I-Cu2MoS4 (space group I-42m) by r2SCAN+rVV10 -> area-normalized exfoliation energy 19.5 meV/Å², isolated-layer ionization energy IE (work function if metallic) 5.92 eV, net magnetic moment per unit area of a freestanding monolayer 0 μB per nm², calculated monolayer Eg,dir − Eg 0.42 eV, calculated bandgap difference ΔEg (isolated layer minus bulk crystal) 0.15 eV
Cs3VO4 (space group I-43m) by r2SCAN+rVV10 -> volume 23.4 Å3/atom
PtCu3 (space group Pm-3m), +0.75% biaxial strain in the (111) plane by MEAM (force field) (remark: without LO-TO splitting) -> highest Γ-point phonon frequency 198 cm^-1
FeRh2Se4 (space group C2/m) by DFT (r2SCAN) -> ρ 7.17 g cm⁻³, energy above the lowest-energy combination of other phases 41 meV/atom, crystal binding energy relative to isolated atoms 4.11 eV/atom
CsMn2PSe (space group I4mm) by r2SCAN+rVV10 -> ρ 4.65 g cm⁻³, energy above the lowest-energy combination of other phases 2 meV/atom, crystal binding energy relative to isolated atoms 3.74 eV/atom
CsCaH3 (space group Pm-3m) by DFT-PBE -> volume 19.8 Å3/atom
BeZn2S3 (space group P3m1) by DFT-PBEsol -> single-crystal elastic constant C13 48.38 GPa, single-crystal elastic constant C33 167.3 GPa, single-crystal elastic constant C44 35.81 GPa, Voigt-Reuss-Hill Poisson ratio ν_VRH 0.293, polycrystalline longitudinal sound velocity 6.069 km/s, polycrystalline transverse sound velocity 3.285 km/s
RbSCN (space group Cm) by hybrid DFT (HSE06) -> calculated smallest direct band-gap energy Eg,dir 5.36 eV
hexagonal La2O3 by PET-OMAD-S (machine-learned potential) (remark: doubtful: it relaxed to a cell whose proportions differ from the given one's by over 8%) -> lowest Γ-point phonon frequency excluding acoustic modes (imaginary reported as negative) 116.3 cm^-1
Pb2SnSe2Te (space group I4/mmm) by DFT (LDA) -> GH 29.82 GPa, Young's modulus E in the Hill approximation 75.68 GPa, single-crystal elastic constant C11 93.36 GPa, single-crystal elastic constant C12 59.89 GPa, single-crystal elastic constant C13 9.23 GPa, single-crystal elastic constant C33 148.2 GPa
(10-10)-oriented BaTl2 surface (space group P63/mmc), 18.2 Å thick by DFT (LDA) -> calculated band-gap energy 0.00 eV
rock-salt PbSe, at 6 GPa by DFT-PBE (remark: doubtful) -> Grüneisen parameter at 300 K 1.601 [experimental value: PbSe (Fm-3m) at ambient pressure: Grüneisen parameter 2 (powder, 298 K, thermodynamic)]
K2Ca3Si3O10 (space group P-1) by DFT (r2SCAN) -> static dielectric constant 8.1
RaSrSF2 (space group P4/nmm) by r2SCAN+rVV10 -> ρ 5.61 g cm⁻³, energy above the lowest-energy combination of other phases 44 meV/atom, crystal binding energy relative to isolated atoms 5.13 eV/atom
Li4GdLuIn2 (space group P4/mmm) by DFT (r2SCAN) -> ρ 6.19 g cm⁻³, energy above the lowest-energy combination of other phases 8 meV/atom, crystal binding energy relative to isolated atoms 2.76 eV/atom, N(EF) 0.13 per eV per atom
ordered In0.75Al0.25P (space group P-4m2) by HSE06@PBE -> calculated smallest valence-to-conduction band gap at the same k-point 1.887 eV [experimental value: In0.75Al0.25P (alloy, P63mc): band gap 2.05 eV (nanostructure, 300 K, cathodoluminescence)]
L12 ScGa3 (space group Pm-3m) by DFT-PBE -> D(E) averaged from about 0.2 eV below to about 0.2 eV above EF 0.437 states/eV per atom
ordered GaTe0.125Se0.375S0.5, two-dimensional crystal by MS2 (remark: doubtful: it includes the strain energy of another functional's geometry) -> mixing energy relative to isostructural Ga2SeS and Ga2TeS sheets 0.351 meV/atom
Pd2Si (space group P-62m) by DFT-PBEsol -> compression modulus 204 GPa
hcp Ag (space group P63/mmc), starting from hexagonal close packing by DFT-PBE -> volume 17.8 Å3/atom [experimental value: volume 17.81 Å³/atom (diffraction)]
Mo2ZrCN2 (space group P3m1), cell parameters taken from Hf2ZrCN2 by r2SCAN+SOC -> D(E) averaged from about 0.2 eV below to about 0.2 eV above EF 0.635 states/eV per atom
Li3MnFe2F12 (space group P21/c) by r2SCAN+U -> ρ 3.52 g cm⁻³, energy above the lowest-energy combination of other phases 4 meV/atom
In4SiF8 (space group P-1) by DFT (r2SCAN) -> volume 16.9 Å3/atom
LaEuMg (space group Fmmm) by DFT-PBE -> largest site-resolved magnetic moment 7.04 Bohr magnetons, volume magnetization μ0M 0.00 T, absolute value of the spin polarization at EF 0.0 %, energy of the lowest non-ferromagnetic order relative to the ferromagnetic state -27 meV per magnetic atom